Compound & Space group & System & experimental value & Theory & Result \\
\hline
Sr$_2$Sb & #139 & - & - & r2SCAN, harmonic & ratio of the lowest phonon gap's upper edge to its lower (1 if there is no gap) by r2SCAN 1; zero-point energy by r2SCAN 16.7 meV per atom; vibrational entropy at 298 K by r2SCAN 142.2 J/(mol K) \\
YRu$_2$O$_6$ & #162 & double counting: following, kelvin: 600 & - & PBEsol+DMFT at 600 K & magnetic ions' share of the states at the poorer edge of the gap by DMFT, taken as 0 if there is no gap or a wide band sets it 0.0 %; electronic heat capacity coefficient by DMFT 139.5 mJ/(mol K²) \\
B1 rubidium bromide (RbBr) & - & - & linear thermal expansion coefficient 36.98 10⁻⁶/K (rock-salt, single crystal, 270 K, interferometry), Grüneisen parameter 1.42 (NaCl structure, from thermal data), heat capacity 52.76 J/(mol K) (298.15 K), standard entropy 108.3 J/(mol K) (298.2 K, heat capacity integration) & PBE & mean linear thermal expansion coefficient at 300 K 43.68 10⁻⁶/K; mean Grüneisen parameter at 300 K 1.647; heat capacity at constant pressure at 300 K 52.66 J/(mol K); entropy at 298.15 K 111.40 J/(mol K) \\
Li$_4$TiAl$_2$ & #139 & - & - & PBEsol, harmonic & ratio of the lowest phonon gap's upper edge to its lower (1 if there is no gap) by PBEsol 1; zero-point energy by PBEsol 47.1 meV per atom; vibrational entropy at 298 K by PBEsol 162.4 J/(mol K); harmonic heat capacity at 298 K by PBEsol 153.3 J/(mol K) \\
gamma''-NbNi$_3$ & #139 & - & - & PET-OMAD-S (machine-learned potential) & entropy at 298.15 K 114.44 J/(mol K) \\
TbAl$_2$Ge$_2$ & #164 & - & - & PBEsol, harmonic, at constant volume & harmonic heat capacity at 298 K by PBEsol 115.5 J/(mol K) \\
Zr$_2$NCl$_2$ & #164 & - & - & a learned potential, harmonic, on a structure that the potential relaxed and DFT didn't & ratio of the lowest phonon gap's upper edge to its lower (1 if there is no gap) by a learned potential 1.29; zero-point energy by a learned potential 49.7 meV per atom; vibrational entropy at 298 K by a learned potential 120.5 J/(mol K) \\
MgBNi$_3$ & #221 & - & - & PET-OMAD-S (machine-learned potential) & lowest optical phonon at the zone centre (negative if imaginary) 81.20 cm⁻¹; mean linear thermal expansion coefficient at 300 K 10.57 10⁻⁶/K; mean Grüneisen parameter at 300 K 1.591; heat capacity at constant pressure at 300 K 105.90 J/(mol K); entropy at 298.15 K 132.60 J/(mol K) \\
NaBaOs$_4$P$_4$ & #65 & - & - & PBEsol, quasi-harmonic to first order, at constant pressure & heat capacity at constant pressure at 300 K by PBEsol 230 J/(mol K) \\
LaAgOSe & #129 & element: Ag & - & a learned potential, harmonic, at constant volume, on a structure that the potential relaxed and DFT didn't & harmonic heat capacity at 298 K by a learned potential 91.2 J/(mol K) \\
PrNi2As2 & I4/mmm & - & - & a learned potential, quasi-harmonic to first order, at constant pressure, on a structure that the potential relaxed and DFT didn't & heat capacity at constant pressure at 300 K by a learned potential 121.0 J/(mol K) \\
AlIn$_3$N$_4$ & #8 & - & - & PBEsol & mean linear thermal expansion coefficient at 300 K 3.595 10⁻⁶/K; mean Grüneisen parameter at 300 K 0.725; heat capacity at constant pressure at 300 K 150.24 J/(mol K); entropy at 298.15 K 159.60 J/(mol K) \\
SrAgP & P63/mmc & - & - & PET-OMAD-S (machine-learned potential) & entropy at 298.15 K 113.88 J/(mol K) \\
YAl$_2$C$_2$ & #164 & element: Y & - & PBEsol, harmonic & ratio of the lowest phonon gap's upper edge to its lower (1 if there is no gap) by PBEsol 1.05; zero-point energy by PBEsol 73.1 meV per atom; vibrational entropy at 298 K by PBEsol 78.5 J/(mol K); mean frequency of Y's vibrations by PBEsol 175 cm⁻¹; mean force constant of Y by PBEsol 173 N/m; root-mean-square displacement of Y along one axis at 0 K by PBEsol 0.0341 Å \\
Cs$_4$SrCl$_6$ & #167 & - & - & PBEsol, quasi-harmonic to first order, at constant pressure & heat capacity at constant pressure at 300 K by PBEsol 289 J/(mol K) \\
NiTi$_3$S$_6$ & #148 & - & Ni0.3333TiS2 (alloy): band gap 0 eV (a metal, no gap), Sommerfeld coefficient 10 mJ/(mol K²) & PBEsol+DMFT at 600 K with a fixed double counting, paramagnetic & paramagnet's gap by DMFT 0.0 eV; mass enhancement by DMFT 1.5; electronic heat capacity coefficient γ by DMFT, per formula unit 13.8 mJ/(mol K²); largest instantaneous local moment along one axis by DMFT 1.50 μB; paramagnet's largest lasting local moment along one axis by DMFT 0.3 μB \\
hcp TcH & - & element: H & - & PET-MAD, harmonic (on a structure that the potential relaxed and DFT didn't) & ratio of the lowest phonon gap's upper edge to its lower (1 if there is no gap) by a learned potential 2.73; zero-point energy by a learned potential 89.9 meV per atom; vibrational entropy at 298 K by a learned potential 33.2 J/(mol K); harmonic heat capacity at 298 K by a learned potential 32.0 J/(mol K); mean frequency of H's vibrations by a learned potential 787 cm⁻¹; root-mean-square displacement of H along one axis at 298 K by a learned potential 0.155 Å \\
Nb$_3$AsTe$_3$ & #176 & element: Te & - & a learned potential, harmonic, at constant volume, on a structure that the potential relaxed and DFT didn't & harmonic heat capacity at 298 K by a learned potential 164.5 J/(mol K) \\
PbMgSe$_2$ & #166 & - & - & PBEsol & lowest optical phonon at the zone centre (negative if imaginary) 66.85 cm⁻¹; mean linear thermal expansion coefficient at 300 K 17.34 10⁻⁶/K; thermal expansion coefficient across the c axis at 300 K 16.71 10⁻⁶/K; thermal expansion coefficient along the c axis at 300 K 18.59 10⁻⁶/K; mean Grüneisen parameter at 300 K 1.866; heat capacity at constant pressure at 300 K 99.40 J/(mol K) \\
RbCdScTe$_3$ & #63 & temperature: 300 & - & PET-OMAD, anharmonic (SCPH), at 300 K, on a structure that the potential relaxed and DFT didn't & volume at 300 K by SCPH in a learned potential 33.48 Å³ per atom; vibrational entropy at 300 K by SCPH in a learned potential 283.2 J/(mol K) \\
antiperovskite Dy$_3$InN & - & - & - & PBEsol, quasi-harmonic to first order, at constant pressure, with the electrons' part, if any & heat capacity at constant pressure at 300 K by PBEsol 118.0 J/(mol K) \\
zircon-type yttrium arsenate (YAsO4) & #141 & - & heat capacity 120.75 J/(mol K) (single crystal, 298.15 K) & PBEsol & lowest optical phonon at the zone centre (negative if imaginary) 79.64 cm⁻¹; mean linear thermal expansion coefficient at 300 K 3.896 10⁻⁶/K; mean Grüneisen parameter at 300 K 0.660; heat capacity at constant pressure at 300 K 111.66 J/(mol K); entropy at 298.15 K 115.20 J/(mol K) \\
AlI$_3$ (aluminium iodide) & #14 & - & heat capacity 98.7 J/(mol K) (single crystal, 298 K) & a learned potential, harmonic, at constant volume, on a structure that the potential relaxed and DFT didn't & harmonic heat capacity at 298 K by a learned potential 94.0 J/(mol K) \\
K$_6$CaTeSe$_3$ & #186 & element: K & - & r2SCAN+rVV10, harmonic, at constant volume & harmonic heat capacity at 298 K by r2SCAN 267 J/(mol K) \\
Sc3Mo2Sn3Si & P63/mcm & - & - & a learned potential, quasi-harmonic to first order, at constant pressure, on a structure that the potential relaxed and DFT didn't & heat capacity at constant pressure at 300 K by a learned potential 210.6 J/(mol K) \\
La3CdO & Pm-3m & - & - & PBEsol, quasi-harmonic to first order, at constant pressure, with the electrons' part, if any & heat capacity at constant pressure at 300 K by PBEsol 122.5 J/(mol K) \\
CsCl-type PdCa & Pm-3m & - & - & PET-OMAD-S (machine-learned potential) & mean linear thermal expansion coefficient at 300 K 18.72 10⁻⁶/K; mean Grüneisen parameter at 300 K 1.747; heat capacity at constant pressure at 300 K 49.58 J/(mol K); entropy at 298.15 K 84.68 J/(mol K) \\
Cr3Si-type V$_3$Ge & - & - & standard entropy 114.4 J/(mol K) (cubic, 298 K) & PBEsol & lowest optical phonon at the zone centre (negative if imaginary) 126.3 cm⁻¹; mean linear thermal expansion coefficient at 300 K 7.750 10⁻⁶/K; mean Grüneisen parameter at 300 K 1.550; heat capacity at constant pressure at 300 K 95.92 J/(mol K); entropy at 298.15 K 109.76 J/(mol K) \\
B11 TiAu & P4/nmm & - & - & PET-OMAD-S (machine-learned potential) & lowest optical phonon at the zone centre (negative if imaginary) 105.9 cm⁻¹; mean linear thermal expansion coefficient at 300 K 10.23 10⁻⁶/K; mean Grüneisen parameter at 300 K 1.931; heat capacity at constant pressure at 300 K 47.78 J/(mol K); entropy at 298.15 K 69.44 J/(mol K) \\
GaN (gallium(III) nitride) & - & - & standard entropy 36.4 J/(mol K) (at 298 K, by low-temperature heat-capacity calorimetry) & PBEsol & entropy at 298.15 K 32.96 J/(mol K) \\
YPdAs & P-62m & - & - & r2SCAN, harmonic, at constant volume & harmonic heat capacity at 298 K by r2SCAN 72.0 J/(mol K) \\
SrPtSi & #198 & - & - & r2SCAN, harmonic, at constant volume & harmonic heat capacity at 298 K by r2SCAN 69.3 J/(mol K) \\